HSE06+D3 gives HfSnS4 (space group P3m1) (uniaxially strained by +3% along [1-100]) a lattice constant a of 3.709 Å, a c lattice constant of 12.09 Å, a ρ_calc of 4.995 g/cm^3, a mean nearest-neighbour (NN) spacing of 2.542 Å, a minimum first-shell distance around S of 2.536 Å and a longest center-to-vertex distance in the S coordination polyhedron of 2.597 Å.
HSE06+D3 gives C6H8As2O4S (space group P21/m) (remark: doubtful: two programs disagree under rVV10) a lattice constant a of 7.428 Å and a cell length b of 6.653 Å.
r²SCAN predicts that La4SSe5 (space group Immm) has a lattice constant a of 4.361 Å, a cell length b of 8.117 Å and a c lattice constant of 17.81 Å.
As measured, MgLiVO4 (Cmcm) has a = 5.628, b = 8.612, c = 6.238 Å (293 K, diffraction, on the paper's own axes). HSE06 predicts that MgLiVO4 (space group Cmcm) (at 10 GPa) has a lattice constant a of 5.475 Å, a cell length b of 8.364 Å, a c lattice constant of 6.037 Å, a ρ_calc of 3.512 g/cm^3, a mean nearest-neighbour (NN) spacing of 1.755 Å and a minimum first-shell distance around V of 1.656 Å.
r²SCAN predicts that In2Ga3AlP6 (space group Pm) has a lattice constant a of 6.875 Å, a cell length b of 3.958 Å and a c lattice constant of 9.720 Å.
When BaNiF4 (Cmc21) is measured, a = 4.159, b = 14.492, c = 5.808 Å (296 K, diffraction, on the paper's own axes). HSEsol gives BaNiF4 (space group Cmc21) a lattice constant a of 4.105 Å, a cell length b of 14.407 Å and a c lattice constant of 5.760 Å.
r²SCAN predicts that LaMnSi3 (space group Fmm2) has a lattice constant a of 5.957 Å, a cell length b of 5.958 Å, a c lattice constant of 9.866 Å, a ρ_calc of 5.276 g/cm^3, a mean nearest-neighbour (NN) spacing of 2.434 Å and an average distance d_avg from Mn to the 5 nearest atoms of 2.297 Å.
r²SCAN gives F substituting for O (F_O) (site 4 of 5) in BaSrTa2O7 (space group Immm) (1 of 28 replaced) a lattice constant a of 4.023 Å, a cell length b of 7.844 Å, a c lattice constant of 20.23 Å, a mean dopant–neighbour distance over the 2 closest atoms of 2.120 Å and an atomic volume change ΔΩ/Ω0 of 0.483 %.
PBEsol gives Li substituting for Fe (Li_Fe) (site 1 of 3) in FeGa (space group R-3m) (1 of 13 replaced) a lattice constant a of 12.25 Å, a c lattice constant of 7.561 Å, a mean dopant–neighbour distance over the 12 closest atoms of 2.482 Å and an atomic volume change ΔΩ/Ω0 of 0.012 %.
Measurements on CoFe (Pm-3m) find a = 2.856 Å (wairauite) and a density of 8.23 g/cm³ (wairauite, calculated from X-ray cell). PBEsol gives B2 CoFe (space group Pm-3m) a lattice constant a of 2.800 Å, a ρ_calc of 8.685 g/cm^3, a mean nearest-neighbour (NN) spacing of 2.425 Å, a minimum first-shell distance around Co of 2.425 Å and a longest center-to-vertex distance in the Co coordination polyhedron of 2.425 Å.
Measurements on KCoO2 (P4/nmm) find a = 3.81, c = 7.91 Å (tetragonal, powder diffraction) and a density of 3.65 g/cm³ (tetragonal, powder, directly measured, not X-ray density). HSE06 gives KCoO2 (space group P4/nmm) (remark: not the ground state) a lattice constant a of 3.806 Å, a c lattice constant of 8.003 Å, a ρ_calc of 3.725 g/cm^3, a mean nearest-neighbour (NN) spacing of 2.047 Å, a minimum first-shell distance around O of 1.720 Å and a longest center-to-vertex distance in the O coordination polyhedron of 2.041 Å.
Experiment gives RuP (Pnma) a = 5.524, c = 6.128 Å (orthorhombic Pnma, 300 K, powder XRD, on the paper's own axes) and a density of 8.194 g/cm³ (x-ray). r²SCAN predicts that MnP-type RuP has a lattice constant a of 5.525 Å, a cell length b of 3.173 Å, a c lattice constant of 6.148 Å, a ρ_calc of 8.137 g/cm^3 and a mean nearest-neighbour (NN) spacing of 2.326 Å.
r²SCAN gives Br substituting for Te (Br_Te) in Ag3SiTe4 (space group I-42m) (1 of 16 replaced) a lattice constant a of 6.287 Å, a c lattice constant of 12.52 Å, a mean dopant–neighbour distance over the 4 closest atoms of 3.110 Å and an atomic volume change ΔΩ/Ω0 of 1.264 %.
r²SCAN gives Ni3In2Sn (space group P6/mmm) a lattice constant a of 5.169 Å, a c lattice constant of 4.401 Å, a ρ_calc of 8.551 g/cm^3 and a mean nearest-neighbour (NN) spacing of 2.609 Å.
PBEsol predicts that Y6UO12 (space group R-3) has a lattice constant a of 9.880 Å and a c lattice constant of 9.319 Å.
Experimentally, PbWO4 (I41/a) has a = 5.456, c = 12.02 Å (diffraction). BEEF-vdW gives scheelite-type PbWO4 a lattice constant a of 5.567 Å and a c lattice constant of 12.400 Å.
In the lab, ErPt3 (Pm-3m) shows a = 4.05 Å (ordered Cu3Au type). PBE0 predicts that L12 ErPt3 has a lattice constant a of 4.060 Å.
r²SCAN predicts that TiSb3P (space group Pm) (uniaxially strained by +2% along [010]) has a lattice constant a of 6.100 Å, a cell length b of 3.333 Å, a c lattice constant of 6.497 Å, a ρ_calc of 6.080 g/cm^3, a mean nearest-neighbour (NN) spacing of 2.659 Å and a minimum first-shell distance around P of 2.451 Å.
Experimentally, ScPt3 (Pm-3m) has a = 3.954 Å (Cu3Au type). r²SCANh gives L12 ScPt3 (space group Pm-3m) a lattice constant a of 3.969 Å.
In the lab, unstrained ScB2 (AlB2 type, P6/mmm) shows a = 3.148 Å (X-ray powder diffraction) and a density of 3.67 g/cm³ (298 K). PBEsol predicts that AlB2-type ScB2 (space group P6/mmm) (biaxially strained by +0.8% in the (0001) plane) has a lattice constant a of 3.153 Å, a c lattice constant of 3.478 Å, a ρ_calc of 3.691 g/cm^3, a mean nearest-neighbour (NN) spacing of 2.053 Å, a minimum first-shell distance around Sc of 2.518 Å and a longest center-to-vertex distance in the Sc coordination polyhedron of 2.518 Å.
r²SCAN gives In4Al7GeAs10Sb2 (space group P3m1) (middle pair) a lattice constant a of 8.362 Å, a c lattice constant of 20.58 Å and a shortest Ge–Ge distance of 6.832 Å.
r²SCAN gives Cu substituting for Ag (Cu_Ag) in Ag2V3S6Te (space group P-62m) (1 of 6 replaced) a lattice constant a of 5.525 Å, a c lattice constant of 7.983 Å, a mean dopant–neighbour distance over the 2 closest atoms of 2.447 Å and an atomic volume change ΔΩ/Ω0 of -0.883 %.
r²SCAN+D3(BJ) predicts that HfTaTeSSe2 (space group C2/m) (+0.8% biaxial strain in the (010) plane) has a lattice constant a of 12.67 Å, a cell length b of 7.205 Å, a c lattice constant of 8.981 Å, a ρ_calc of 7.529 g/cm^3, a mean nearest-neighbour (NN) spacing of 2.600 Å and a minimum first-shell distance around Te of 2.802 Å.
r²SCAN gives Sr2Pd4P3 (space group I-4m2) a lattice constant a of 4.218 Å and a c lattice constant of 19.27 Å.